Calculated properties

CsRb4I5 (R-3m)
functional: r2SCAN+rVV10
G: 5.6 GPa
tensile modulus: 14.7 GPa
Poisson's ratio (μ): 0.30
theoretical density: 3.67 g/cm³
bulk modulus (K): 12.3 GPa
Ranganathan–Ostoja-Starzewski anisotropy index: 5.0

Mn$_4$Ni$_5$Zn (P4/mmm)
functional: r2SCAN
G: 75.5 GPa
tensile modulus: 195 GPa
Poisson's ratio (μ): 0.29
theoretical density: 7.84 g/cm³
bulk modulus (K): 155 GPa
Ranganathan–Ostoja-Starzewski anisotropy index: 2.3

Ni$_3$Pt$_4$ (R3)
functional: r2SCAN
G: 68 GPa

HfTe3 (P21/m)
functional: r2SCAN+rVV10
G: 19.2 GPa
tensile modulus: 48.6 GPa
Poisson's ratio (μ): 0.26
theoretical density: 8.00 g/cm³
bulk modulus (K): 32.5 GPa
Ranganathan–Ostoja-Starzewski anisotropy index: 2.3
lab value: bulk modulus = 45.3 GPa (295 K, high-pressure synchrotron powder diffraction)

Er$_5$Al (C2/m)
functional: r2SCAN+rVV10
G: 32 GPa
tensile modulus: 78 GPa

Ac$_2$Ge$_2$O$_7$ (Fd$\bar{3}$m)
functional: r2SCAN
G: 76 GPa
tensile modulus: 198 GPa

Ni$_2$BeSi (Fm$\bar{3}$m)
functional: r2SCAN
G: 81 GPa
tensile modulus: 217 GPa

LaAuOSe (Cmme)
functional: r2SCAN
G: 33.1 GPa
tensile modulus: 86.9 GPa
Poisson's ratio (μ): 0.31
theoretical density: 8.61 g/cm³
bulk modulus (K): 77.3 GPa
Ranganathan–Ostoja-Starzewski anisotropy index: 0.85

Y2WN4 (Fd-3m)
functional: r2SCAN
G: 95 GPa
tensile modulus: 243 GPa

Li$_2$CuVS$_4$ (P$\bar{4}$2m)
functional: r2SCAN
G: 10 GPa
tensile modulus: 25 GPa

Ru$_2$GeSb (Pmc2$_1$)
functional: r2SCAN
G: 84.6 GPa
tensile modulus: 216 GPa
Poisson's ratio (μ): 0.28
theoretical density: 9.92 g/cm³
bulk modulus (K): 162 GPa
Ranganathan–Ostoja-Starzewski anisotropy index: 0.23

Pb$_2$TmSbO$_6$ (C2/c)
functional: r2SCAN
G: 65.9 GPa
tensile modulus: 169 GPa
Poisson's ratio (μ): 0.28
theoretical density: 9.41 g/cm³
bulk modulus (K): 126 GPa
Ranganathan–Ostoja-Starzewski anisotropy index: 0.28

Hf$_3$C$_2$S (P6$_3$/mmc)
functional: r2SCAN
G: 145 GPa
tensile modulus: 349 GPa

Li$_8$TiO$_6$ (R$\bar{3}$)
functional: r2SCAN
G: 76 GPa
tensile modulus: 186 GPa

ZnInPS (R3m)
functional: r2SCAN
G: 32.5 GPa
tensile modulus: 84.2 GPa
Poisson's ratio (μ): 0.30
theoretical density: 4.40 g/cm³
bulk modulus (K): 69.1 GPa
Ranganathan–Ostoja-Starzewski anisotropy index: 0.73

Li$_7$CN$_2$ (P4/mmm)
functional: r2SCAN
G: 8 GPa
tensile modulus: 20 GPa

simple cubic Sn
functional: r2SCAN
G: 16.2 GPa
tensile modulus: 44.0 GPa
Poisson's ratio (μ): 0.36
theoretical density: 6.91 g/cm³
bulk modulus (K): 53.4 GPa
Ranganathan–Ostoja-Starzewski anisotropy index: 8.7
lab value: Sn (A5, I41/amd): density = 7.3 g/cm³ (298 K); Sn (I41/amd): bulk modulus = 58.2 GPa (cast); Sn (beta (white tin), I41/amd): Poisson's ratio = 0.33; Sn (tetragonal, I41/amd): shear modulus = 18.4 GPa; Sn (β, I41/amd): Young's modulus = 54 GPa

Y$_8$Si$_3$PTe$_4$ (R$\bar{3}$m)
functional: r2SCAN+rVV10
G: 46.4 GPa
tensile modulus: 114 GPa
Poisson's ratio (μ): 0.23
theoretical density: 5.16 g/cm³
bulk modulus (K): 69.5 GPa
Ranganathan–Ostoja-Starzewski anisotropy index: 0.64

Zr$_2$Ni$_3$RhSi$_4$ (P$\bar{4}$m2)
functional: r2SCAN
G: 85.0 GPa
tensile modulus: 222 GPa
Poisson's ratio (μ): 0.31
theoretical density: 6.85 g/cm³
bulk modulus (K): 190 GPa
Ranganathan–Ostoja-Starzewski anisotropy index: 0.30

VO (C2/m), no spin
functional: r2SCAN
G: 129 GPa
tensile modulus: 329 GPa

Na$_8$UO$_6$ (R$\bar{3}$)
functional: r2SCAN+rVV10
G: 11.3 GPa
tensile modulus: 30.1 GPa
Poisson's ratio (μ): 0.33
theoretical density: 3.38 g/cm³
bulk modulus (K): 27.4 GPa
Ranganathan–Ostoja-Starzewski anisotropy index: 18

La$_4$ScIn$_3$ (I4/mmm)
functional: r2SCAN
G: 19.9 GPa
tensile modulus: 51.4 GPa
Poisson's ratio (μ): 0.29
theoretical density: 6.45 g/cm³
bulk modulus (K): 37.2 GPa
Ranganathan–Ostoja-Starzewski anisotropy index: 3.1

Ba2Pt6GaAs (R-3m)
functional: r2SCAN
G: 27.7 GPa
tensile modulus: 77.0 GPa
Poisson's ratio (μ): 0.39
theoretical density: 12.1 g/cm³
bulk modulus (K): 113 GPa
Ranganathan–Ostoja-Starzewski anisotropy index: 1.3

La$_2$Rh$_3$Ga (R$\bar{3}$m)
functional: r2SCAN
G: 41 GPa
tensile modulus: 110 GPa

Ta$_2$Fe$_3$Si (P6$_3$/mmc)
functional: r2SCAN
G: 126 GPa
tensile modulus: 313 GPa
Poisson's ratio (μ): 0.24
theoretical density: 11.7 g/cm³
bulk modulus (K): 200 GPa
Ranganathan–Ostoja-Starzewski anisotropy index: 0.23

WO$_2$(TeO$_3$) (Cc)
functional: r2SCAN
G: 33.2 GPa
tensile modulus: 82.0 GPa
Poisson's ratio (μ): 0.23
theoretical density: 6.58 g/cm³
bulk modulus (K): 47.7 GPa
Ranganathan–Ostoja-Starzewski anisotropy index: 1.7

Ba$_2$RhZrO$_6$ (Fm$\bar{3}$m)
functional: r2SCAN
G: 93.3 GPa
tensile modulus: 237 GPa
Poisson's ratio (μ): 0.27
theoretical density: 6.84 g/cm³
bulk modulus (K): 171 GPa
Ranganathan–Ostoja-Starzewski anisotropy index: 0.04

tetragonal ZrOS (P4/nmm)
functional: r2SCAN
G: 93.2 GPa
tensile modulus: 238 GPa
Poisson's ratio (μ): 0.28
theoretical density: 5.60 g/cm³
bulk modulus (K): 179 GPa
Ranganathan–Ostoja-Starzewski anisotropy index: 0.05
lab value: ZrOS (phase not stated): density = 4.87 g/cm³

Nb$_2$Fe$_3$Co (P6$_3$/mmc)
functional: r2SCAN
G: 80 GPa
tensile modulus: 206 GPa

BaIrSi (P4/nmm)
functional: r2SCAN+rVV10
G: 25.1 GPa
tensile modulus: 61.8 GPa
Poisson's ratio (μ): 0.23
theoretical density: 7.18 g/cm³
bulk modulus (K): 26.1 GPa
Ranganathan–Ostoja-Starzewski anisotropy index: 7.0

Rh$_6$Al$_2$B (Fm$\bar{3}$m)
functional: r2SCAN
G: 103 GPa
tensile modulus: 269 GPa
Poisson's ratio (μ): 0.31
theoretical density: 9.53 g/cm³
bulk modulus (K): 236 GPa
Ranganathan–Ostoja-Starzewski anisotropy index: 0.24

CsHg3Bi (Cmcm)
functional: r2SCAN+rVV10
G: 10 GPa
tensile modulus: 26 GPa